{"formula": "monoclinic NiCuSe2S2(110) surface", "sg": "#10", "case": "11.6 Å thick film", "xc": "PBE", "calculated energy band gap [eV]": 0.0}
{"formula": "monoclinic CsNp2Se6", "sg": "#12", "xc": "r2SCAN+rVV10", "calculated energy band gap [eV]": 0.0}
{"formula": "monoclinic Cs2HgSn", "sg": "#5", "xc": "HSE06", "calculated energy band gap [eV]": 0.8}
{"formula": "ZrInN2", "sg": "P4/nmm", "case": "2 + 2 superlattice", "xc": "r²SCAN", "calculated energy band gap [eV]": 0.0}
{"formula": "ZB InP", "xc": "HSE06", "calculated energy band gap [eV]": 1.4, "measured": "band gap 1.3 eV (p-type)"}
{"formula": "ellisite (Tl3AsS3)", "xc": "HSE06", "calculated energy band gap [eV]": 1.5}
{"formula": "vacancy-ordered double perovskite Cs2PbCl6", "sg": "Fm-3m", "xc": "r²SCAN", "calculated energy band gap [eV]": 1.7}
{"formula": "NaRuWO6", "sg": "F-43m", "xc": "r²SCAN", "calculated energy band gap [eV]": 0.0}
{"formula": "trigonal AlBN2", "sg": "#164", "xc": "PBE0@PBE", "calculated energy band gap [eV]": 4.3}
{"formula": "YBiV2O8", "sg": "I-4", "xc": "G0W0 with spin-orbit coupling", "calculated energy band gap [eV]": 3.9, "measured": "Bi0.5Y0.5VO4 (alloy, I41/amd): band gap 2.7 eV (diffuse reflectance onset)"}
{"formula": "NaScS2", "sg": "P63/mmc", "xc": "r²SCAN", "calculated energy band gap [eV]": 2.0}
{"formula": "double perovskite Cs2AgAsBr6", "xc": "HSE06", "calculated energy band gap [eV]": 1.4}
{"formula": "orthorhombic AgSrI", "sg": "#62", "xc": "HSE06", "calculated energy band gap [eV]": 0.2}
{"formula": "KSbO3", "sg": "R-3", "xc": "GLLB-SC", "calculated energy band gap [eV]": 5.6}
{"formula": "KAuS2", "sg": "P4/mbm", "xc": "HSE06", "calculated energy band gap [eV]": 2.0}
{"formula": "MgHgSe2", "sg": "R3m", "xc": "AM05", "calculated energy band gap [eV]": 0.4}